CaGe3Se4 (R3m) / DD-r²SCANH with spin-orbit coupling / DD-r²SCANH E_g(min. direct) − E_g(fundamental) 0.03 eV
monoclinic Zn4BiSb7 (P2_1) / r²SCAN+rVV10 / shear modulus μ 23 GPa / elastic modulus 59 GPa
Ba3UTe7 (Imm2) / r²SCAN+rVV10 / formation energy per atom -1.42 eV atom⁻¹
BiNi2BP2O10 (P21/m), at 600 K / r²SCAN+U / a-axis lattice thermal conductivity 2.0 W/m-K / lattice thermal conductivity κ_l in the b direction 1.6 W/m-K / lattice part of the thermal conductivity along c 2.0 W/m-K
triclinic C9H5N (P-1), pressure: 4 GPa / HSE06+D3(BJ) / calculated lowest direct bandgap 3.705 eV
Li2AgPO4 (I-42m) / DFT (r2SCAN) / V/N 10.8 A^3/atom
CF4 phase II / HSE06+BSE / binding energy of the first direct exciton 3.405 eV / photon energy of the first optically allowed exciton resonance 9.574 eV / refractive index at λ = 589 nm from the Bethe–Salpeter equation 1.337
orthorhombic Ir5Ni (Amm2), pressure: 4 GPa / BLYP / calculated electronic band gap 0.00 eV
tetragonal (PCl4)(ICl2) (P-42_1m) / r²SCAN+rVV10 shifted to the HSE06 gap / n_o(589 nm) 2.01 / refractive index for 589 nm light polarised parallel to the c-axis 1.89
Zr2NiIr2CuAl2 (P-4m2) / DFT (r2SCAN) / average QTAIM charge of Zr 1.67 e / average QTAIM charge of Ni -0.60 e / average QTAIM charge of Ir -2.74 e / average QTAIM charge of Cu -0.53 e / average QTAIM charge of Al 1.63 e
tetragonal La2Rh4PdGe3 (P-4m2) / DFT (r2SCAN) / interband contribution to ε_2 at 3 eV 12 / interband contribution to ε_2 at 5 eV 7.6
monoclinic NaUGeO5 (C2/c) / r²SCAN+U / formation energy relative to the convex hull 0.0 meV/atom / theoretical density 5.81 g cm⁻³
triclinic Al4S4IClBr2 (P1) / HSE06+D3 / highest Gamma-point phonon wavenumber of the calculated cell 562.5 cm^-1 / E_mix (ref. Al2S2ClBr and Al2S2IBr, both Cm) -2.591 meV/atom
orthorhombic CuIn2S4 (Imma) / DFT (r2SCAN) / zz component of the Cu electric-field-gradient tensor in its principal axis system -8.67 ×10²¹ V/m² / asymmetry parameter η of the Cu EFG tensor 0.02 / magnitude of e²qQ/h at the Cu site 46.1 MHz / highest Cu NQR frequency 23.1 MHz
tetragonal Pu2Pt4GaSi3 (P-4m2) / DFT (r2SCAN) / mean Bader atomic volume of plutonium 19.9 Å³ / mean Bader atomic volume of platinum 22.5 Å³ / mean Bader atomic volume of gallium 12.5 Å³ / mean Bader atomic volume of silicon 11.9 Å³
trigonal K4Zr5O12 (P-3m1), (10-11) face / DFT (r2SCAN) / γ_surf 0.96 J/m²
rhombohedral Rb5InPb8 (R-3m), (01-12) face, RbPb-terminated, with Rb beneath, from the bulk band edges / hybrid DFT (HSE06) / VBM depth below vacuum 2.30 eV
tetragonal Mg3MnTe4 (I-42m) / hybrid DFT (HSE06) / calculated minimum direct band gap 3.16 eV
Dy4FeGa12 (Im-3m) / DFT (r2SCAN) (remark: metallic, and in good metals electrons carry most of the heat) / ratio of bulk to shear moduli (K/G) 1.51 / speed of sound (longitudinal) 4.39 km/s / transverse wave speed c_T 2.60 km/s / average acoustic velocity 2.88 km/s / Debye characteristic temperature 326 K / minimum phonon thermal conductivity 0.77 W/m-K
triclinic Ca5Mo2N7 (P-1) / DFT (r2SCAN) / V/N 15.7 A^3/atom
tetragonal Pd5InTe (P4/mmm) / DFT (r2SCAN) / shear modulus μ 37.7 GPa / elastic modulus 104 GPa / Poisson's coefficient ν 0.38 / theoretical density 10.5 g cm⁻³ / bulk modulus under hydrostatic loading 138 GPa / A^U 1.1
keatite (SiO2) (P43212) / PBE0 / calculated electronic band gap 8.33 eV; vs observed: SiO2 (amorphous): band gap 8.9 eV (approximate)
rhombohedral BaHf(BO3)2 (R-3) / hybrid DFT (HSE06) / high-frequency dielectric constant 3.07 / optical index n 1.75 / birefringence δ 0.125 / reflectance R (hν < E_g) 0.075 / optical polarizability 12.7 Å³ per formula unit
trigonal Pb2SnSTe2 (P-3m1) / DFT (r2SCAN) / direction-averaged hole mass m_h (harmonic mean) 0.106 m_e
MgNiAl (Pnma) / DFT (r2SCAN) / lightness (L*) 83 / colour parameter a* 1 / colour coordinate b* 7 / CIE 1976 a,b chroma 7
hexagonal LaNi4Zn (P-6m2) / DFT (r2SCAN) / orbital-resolved DOS at E_F for La 5d (eV⁻¹ per La atom) 0.33 / orbital-resolved DOS at E_F for La 4f (eV⁻¹ per La atom) 0.042 / orbital-resolved DOS at E_F for Ni 3d (eV⁻¹ per Ni atom) 0.72 / orbital-resolved DOS at E_F for Zn 3d (eV⁻¹ per Zn atom) 0.008
hexagonal Zn3GaAl3 (P6_3/m) / DFT (r2SCAN) / unscreened Drude plasma energy 10.12 eV / smallest principal Drude plasma energy ħω_p 9.60 eV / lowest-energy plasmon 14.12 eV / plasmonic FOM (−Re ε/Im ε) at 633 nm 4.0 / solar absorptance of an opaque sample 6 % / luminous transmittance of a 10 nm thick film 10 %
tetragonal CuMnAs (P4/nmm), under biaxial strain of -2% in the (001) plane / PBEsol+SOC (remark: not the ground state) / near-Fermi-level density of states (DOS, window half-width ≈ 0.2 eV) 0.637 states/eV per atom / max. atomic spin moment m_s 2.577 Bohr magnetons / maximum magnitude of the site-projected orbital moment 0.013 Bohr magnetons; vs observed: CuMnAs (tetragonal Cu2Sb type, P4/nmm): ordered moment 3.6 μB (film, for Mn, 300 K, neutron diffraction)
monoclinic Rb2BaSn2Te4 (C2/m) / r²SCAN+rVV10 / formation energy relative to the convex hull 14 meV/atom / atomisation energy per atom 3.36 eV atom⁻¹ / theoretical density 4.97 g cm⁻³ / formation energy with SOC -1.037 eV atom⁻¹
triclinic Mn12O7F17 (P1) / r²SCAN+U / formation energy relative to the convex hull 52 meV/atom / theoretical density 4.35 g cm⁻³
tetragonal CoNi3 (I4/mmm) / DFT (r2SCAN) / saturation magnetisation μ_0M_s 1.10 T / spin polarization P at the Fermi energy -76 %; vs observed: CoNi3 (alloy, Fm-3m): saturation moment per atom 0.9625 μB (magnetic induction)
monoclinic AuSi2P3 (Cc), temperature: 600, bands: hse06, carriers: electrons, doping: 19 / AMSET without the carriers' screening of phonons (r²SCAN's bands fitted to HSE06's, with spin-orbit coupling) / polar optical phonon scattering rate of electrons in the pure crystal at 600 K 13.3 per ps / AMSET-predicted Seebeck coefficient α at 600 K for 10¹⁹ cm⁻³ electron doping -340 uV/K